Computed values

At the r²SCAN level, YRu₃B₂ in P6/mmm shows a Δ_SC of 0.52 meV, a superconducting gap spread of 110 %, a London length λ_L of 56 nm, a coherence length of 100 nm, a renormalized Sommerfeld coefficient γ_0(1 + λ_ep) of 14 mJ/(K² mol of formula units) and a DOS at E_F summed over both spin channels of 0.58 per eV per atom. In the lab, it shows a Sommerfeld coefficient of 14.88 mJ/(mol K²) (at a low temperature, from the heat capacity, on a polycrystal).
According to PBEsol + SOC, SrAuSi₃ in I4mm has a Δ_SC of 0.083 meV, a London length λ_L of 48 nm, a coherence length of 1500 nm, a renormalized Sommerfeld coefficient γ_0(1 + λ_ep) of 4.3 mJ/(K² mol of formula units), a DOS at E_F summed over both spin channels of 0.26 per eV per atom and an unscreened plasma energy ħω_pl of 4.9 eV. In experiments on SrAuSi3 (I4mm), the Sommerfeld coefficient is 6 mJ/(mol K²) (BaNiSn3 type, polycrystal, specific heat).